Crystal	Symmetry	System	Functional	Computed energy gap [eV]	experiment
CrFe2SnC	C2/m	-	HSE	0.00	-
Gd2O3	R-3c	-	HSE	5.55	Gd2O3 (Ia-3): band gap 5.4 eV (at an unstated temperature)
NbNiCuIn	F-43m	on the lattice of HfNiCuIn	LDA	0.00	-
CuNpI6	C2/m	-	r2SCAN+U+rVV10	0.27	-
Ta2NbAu2	I4/mmm	-	r²SCAN	0.00	-
Na3NiOs2O9	P-3m1	-	r2SCAN+U	0.00	-
Y5IrTe4	I4/mmm	-	r2SCAN+rVV10	0.00	-
V12Cu3Ni	I4/mmm	in the unit cell of Ti12Cu3Ni	GGA-PBEsol	0.00	-
cesium trichlorovanadate(II)	P63/mmc	-	GW (G₀W₀@r2SCAN)	4.59	-
Ti8V2Co	C2/m	-	r²SCAN	0.00	-
ScNbSnC	P-3m1	-	HSE	0.00	-
Zr2Ag2In3Sn	Fmmm	-	MS-PBEl	0.00	-
BeCd2STe2	P63mc	-	r2SCAN0	2.09	-
ordered SnTe0.25S0.75	Pm	-	r2SCAN+rVV10	0.60	-
LiPaS3	C2/m	-	HSE	2.86	-
Cd2Zn4S5Te	P3	-4.5% (0001) biaxial strain	GW (G₀W₀@HSE06)	2.92	-